Computed values

Li3NbS3Te (R3m), +2% biaxial strain in the (0001) plane, other dimensions held by r2SCAN → ε(0) 4
MgLi2TiSe4 (I-4) by r2SCAN → ε(0) 8
cadmoselite (cadmium selenide) by RPBE → ε(0) 12 [experimental value: static permittivity 10.6 (wurtzite, 300 K)]
Pb2O3 (P21/c) by r2SCAN → ε(0) 26 [experimental value: static permittivity 15 (powder, 300 K, dielectric measurement)]
β-beryllium oxide, +1% biaxial strain in the (001) plane, other dimensions held by PBEsol → ε(0) 7 [experimental value: unstrained BeO (P63mc): static permittivity 6.4 (ceramic, 298 K)]
ordered Mg0.5Cd0.25Zn0.25Te (P-4m2), +3% biaxial strain in the (110) plane by PBEsol (remark: doubtful) → ε(0) 10
Rb2ZrCl4Br2 (I4/mmm), on the lattice of Rb2TiCl4Br2 by PBEsol → ε(0) 8
RbZnScBr6 (P312) by PBEsol → ε(0) 9
pyrite-type RuS2 (Pa-3) by r2SCAN → ε(0) 18
zincochromite (zinc chromite) by r2SCAN+U and HSE06 → ε(0) 9
V3MoO6 (R3) by r2SCAN+U, with HSE06's ε∞ → ε(0) 15
ordered Mg0.5Cd0.5SnO3 (R3) by r2SCAN → ε(0) 12
ZnTiMoO6 (Pbcn) by r2SCANh → ε(0) 34
LaHfNO2 (I212121) by PBEsol → ε(0) 44 [experimental value: LaHfNO2 (Pnma): static permittivity 30]
Bi2SeO6 (Ccce) by r2SCAN → ε(0) 47
layered perovskite strontium pyroniobate (Cmc21) by r2SCANh → ε(0) 46 [experimental value: static permittivity 42 (at 100 kHz)]